Simulation summary

formula & symmetry & case & experimental value & method & remark & result \\
\hline
NbAg₇S₆ & #1 & - & NbAg7S6 (Pc): volume = 20.50 Å³/atom (diffraction) & r2SCAN & - & atomic volume 21.2 A^3/atom \\
Sn₂Pd₄CaBa & #187 & - & - & r2SCAN & - & imaginary part of the interband dielectric function at 3 eV 6.2; imaginary part of the interband dielectric function at 5 eV 6.2 \\
FrS3 & P-1 & - & - & r²SCAN+rVV10 & - & energy above the convex hull 0.0 meV per atom; crystal density 4.21 g/cm^3; formation energy with SOC -0.655 eV/atom \\
Rh₂TaHf₃ & #123 & - & - & PBEsol & - & near-Fermi-level density of states (DOS, window half-width ≈ 0.2 eV) 0.653 states/eV per atom; ħω_p (directional average) 4.689 eV; free-carrier plasma energy in the ab plane 5.481 eV; bare c-axis plasma frequency ωp,c 2.419 eV; direction-averaged resistivity scaling figure of merit (ρ0λ) 11.54 10⁻¹⁶ Ω m²; ρλ perpendicular to the c-axis 8.459 10⁻¹⁶ Ω m² \\
Al₆In₂P₅As₃ & #156 & - & - & GW (G0W0 from r²SCAN) & - & computed largest gap near EF 1.401 eV; computed electronic gap between occupied and empty levels 1.401 eV \\
Ba0.492Ca0.508O & Fm-3m & random alloy & - & r2SCAN & - & mean nearest-neighbor Ba–O bond distance 2.70 Å; mean nearest-neighbor Ca–O bond distance 2.51 Å \\
MgO₂H₂(0001)/TiS₂(0001) stack & - & - & - & r²SCAN+rVV10 & - & ideal work of separation (W_sep) 0.31 J m-2; shortest nearest-neighbour distance across the interface 2.34 Å; interface dipole Δ -1.68 eV \\
C₂₆H₃₀I₆N₄S₂ & #2 & - & - & r²SCAN+rVV10 & - & energy above the convex hull 181 meV per atom; atomization energy per atom 4.54 eV/atom; crystal density 2.45 g/cm^3; formation energy with SOC -0.062 eV/atom \\
Ca₂SrSe₃ & #164 & - & - & r2SCAN & - & conduction-band effective mass 0.40 mₑ \\
Ag₂KRbCl₆ & #2 & 8 GPa & - & rSCAN & - & optical reflectance for 589 nm light 10.69 %; real refractive index (589 nm) 1.131; Im(ñ) at 589 nm 0.724; real refractive index (193 nm) 2.159; Im(ñ) at 193 nm 0.249 \\
Cu₄BaSeS₂ & #123 & - & - & r2SCAN & - & distance between the nearest copper and sulfur atoms 2.34 Å; distance between the nearest copper and selenium atoms 2.55 Å; distance between the nearest barium and sulfur atoms 3.29 Å \\
HfTi2Se6 & P-31m & - & - & r²SCAN+rVV10 & - & abs(CQ) for Ti 11.5 MHz; highest ν_NQR(Ti) 2.46 MHz; principal component of the electric field gradient at the selenium site -3.37 ×10²¹ V/m²; η of the EFG at Se 0.71 \\
NbLaBa₂O₆ & #12 & Y dopant on a Ba site & - & r²SCAN with HSE06 band edges & further charges may be stable & ZPL for capture of a valence-band hole (initial charge state 0) 4.01 eV; lattice reorganization energy λ (h⁺ capture, initial q = 0) 0.93 eV; mean phonon energy of the q → q + 1 hole-capture transition with q = 0 73 meV; lower-bound estimate of the Huang–Rhys parameter S for hole trapping in charge state 0 12.8; crossing-point barrier for nonradiative multiphonon hole capture by the center in charge state 0 2.55 eV; peak emission energy Eem for hole capture at charge 0 (if radiative) 3.08 eV \\
PbBa₄O₅ & #79 & +3% biaxial strain in (001), no Poisson relaxation & - & r2SCAN & - & strain energy 17.57 meV per atom; mean in-plane normal stress in the tension-positive convention 4.204 GPa \\
platinum disulfide (PtS₂) & #186 & - & PtS2 (P-3m1): formation enthalpy = -108.8 kJ/mol & MS-PBEl & doubtful: it includes the strain energy of another functional's geometry & formation energy from the elements -0.29 eV/atom \\
Bi₂PtTe & #166 & - & - & r²SCAN+rVV10 & - & Pt 5d contribution to N(EF) in states per eV per Pt atom 0.22; Bi 6s contribution to N(EF) in states per eV per Bi atom 0.030; Bi 6p contribution to N(EF) in states per eV per Bi atom 0.52; Te 5s contribution to N(EF) in states per eV per Te atom 0.030; Te 5p contribution to N(EF) in states per eV per Te atom 0.45 \\